DFT (r2SCAN) predicts that monoclinic Zr₂Pd₃Au₄ (#12) has a bare plasma frequency ωpl of 3.32 eV, a root-mean-square Fermi velocity of 4.60 ×10⁵ m/s, an electrical resistivity times electron MFP of 22.1 ×10⁻¹⁶ Ω m², an ωp,min of 3.05 eV, an ωp,max of 3.75 eV and a ρλ along the most favorable axis of 18.0 ×10⁻¹⁶ Ω m².

r2SCAN+rVV10 predicts that monoclinic SrTeO₃·H₂O (#14) has a cell volume per atom of 13.5 Å³/atom.

DFT (r2SCAN) predicts that CaZrAs (I4/mmm) has a reflectance trough wavelength of 470 nm and a minimum reflectance of the dip of 28 %.

r2SCAN+rVV10 gives Ru-99 Mossbauer data on orthorhombic La₅RuTe₂ (#55) a Ru isomer shift δ (vs. Ru metal) of 0.28 mm/s, a Ru quadrupole coupling constant of 1.22 mm/s, a principal EFG component Vzz at the Ru site of 15.8 ×10²¹ V/m² and a Ru quadrupolar asymmetry parameter ηQ of 0.14.

r2SCAN+U predicts that SrCaMnTiO6 (P21) has an energy above hull (E_hull) of 12 meV per atom and a mass per unit volume of 4.88 g/cm^3.

r2SCAN+rVV10 predicts that NaGa(NH2)4 (P21/c) has an electron affinity EEA of the free-standing monolayer of 1.27 eV, a layer height h from lowest to highest nucleus of 6.94 angstrom, an interlayer spacing in the crystal of 6.52 angstrom and a shortest interlayer contact of 2.09 angstrom.

DFT (PBEsol) predicts that tetragonal NaPtTl₂F₆ (#139) has an electronic density of states near the Fermi level (within about 0.2 eV) of 0.494 states/eV per atom.

r2SCAN+SOC predicts that orthorhombic CoRhPd (#63) has a magnetocrystalline anisotropy coefficient of 2.08 MJ/m³, a magnetocrystalline anisotropy energy of 0.52 meV per magnetic atom, a μ₀H_a of 5.2 T, a magnetic hardness parameter κ of 1.62, an upper bound on (BH)_max of 198 kJ/m³ and a μ₀M_spin of 1.00 T.

Experiment gives SrZn2Sb2 (P-3m1) a volume of 27.06 Å³/atom (diffraction). r2SCAN+rVV10 predicts that trigonal SrZn₂Sb₂ (#164) has a cell volume per atom of 26.8 Å³/atom.

DFT (r2SCAN) predicts that RhPt3 (Cmmm) has a real part of the dielectric constant at a wavelength of 633 nm of -25 and a dielectric loss factor ε″ at 633 nm wavelength of 24.

DFT (r2SCAN) predicts that cubic TiCu₄In (#216) has a g(EF) of 0.54 per eV per atom.

hybrid DFT (HSE06) gives a (100)-oriented surface of triclinic C₁₀H₈CdClN₃O₂ (#2) (terminated by half a plane of H over H, from the bulk band edges) an E_vac − E_VBM of 5.97 eV.

DFT (PBEsol) predicts that monoclinic La₂Ni₃Si₂ (#14) has a ħω_ph at 50% of cumulative ρ(77 K) of 10 meV.

DFT (r2SCAN) gives orthorhombic Na₂CuSe₂ (#36) a g(EF) of 0.71 per eV per atom.

DFT (r2SCAN) gives orthorhombic AgAu₂Zn₃ (#65) a principal EFG component Vzz at the Ag site of 1.66 ×10²¹ V/m² and an Ag quadrupolar asymmetry parameter ηQ of 0.53.

r2SCAN+U predicts that rhombohedral CaNiPt₃O₈ (#166) (at 300 K) has a v_median of heat carriers along the axis of largest κ of 2.9 km s⁻¹ and a median lifetime of the phonons responsible for heat conduction along the easiest heat-flow direction of 27 ps.

DFT (r2SCAN) predicts that monoclinic Ti(TeO₃)₂ (#14) has a frequency of the highest polar LO mode of 880 cm⁻¹.

r2SCAN shifted to the HSE06 gap predicts that monoclinic Sr₂InNbO₆ (#12) has a direct-transition absorption onset at α = 1 × 10⁴ cm⁻¹ of 5.43 eV, a calculated optical absorption onset relative to Eg of 0.27 eV, a direct-transition absorption onset at α = 10 × 10⁴ cm⁻¹ of 5.50 eV, a direct contribution to the absorption coefficient at 589 nm of 0.00 per μm and a photovoltaic efficiency limit of a 0.5 μm film from direct optical transitions of 0.0 %.

HSE06 with spin-orbit coupling where it matters, averaged at 300 K gives CsRbKSb (F-43m) an average effective mass of holes with the HSE06 hybrid functional of 0.98 mₑ.

r2SCAN+rVV10 predicts that rhombohedral Tb₇FeI₁₂ (#148) (remark: 4f levels left out; 4f moments left out) has a band gap pressure coefficient of -107 meV/GPa, a calculated band gap volume deformation potential of 2.33 eV, a log-log slope of magnetic moment versus volume of 0.70 and a bulk modulus −V(∂P/∂V) of 21.8 GPa.

DFT (r2SCAN) predicts that orthorhombic AcPt₂Pb (#51) has an unscreened free-carrier plasma energy ħω_p of 3.99 eV, a smallest principal Drude plasma energy ħω_p of 2.60 eV, a lowest plasmon energy of 12.25 eV, a plasmonic figure of merit −ε′/ε″ at 633 nm of 0.16, a solar-weighted absorptance of an optically thick sample of 43 % and a VLT (10 nm film) of 27 %.

DFT (r2SCAN) predicts that a neutral Cu vacancy in CuAuSn (I4/mmm) (Cu-rich) has an unrelaxed formation energy E_f of 0.15 eV and a net moment change of 0.0 Bohr magnetons.

hybrid DFT (HSE06) predicts that trigonal Hf₄WSe₆Te₄ (#156) (remark: doubtful: it includes the strain energy of another functional's geometry) has a ΔHf of -1.03 eV atom⁻¹.

r2SCAN+rVV10 gives tetragonal LaPS₄ (#142) (at 600 K) a 50% quantile of the κL-weighted phonon frequency distribution for a 100 nm grain size of 34 cm⁻¹ and a 90% quantile of the κL-weighted phonon frequency distribution for a 100 nm grain size of 74 cm⁻¹.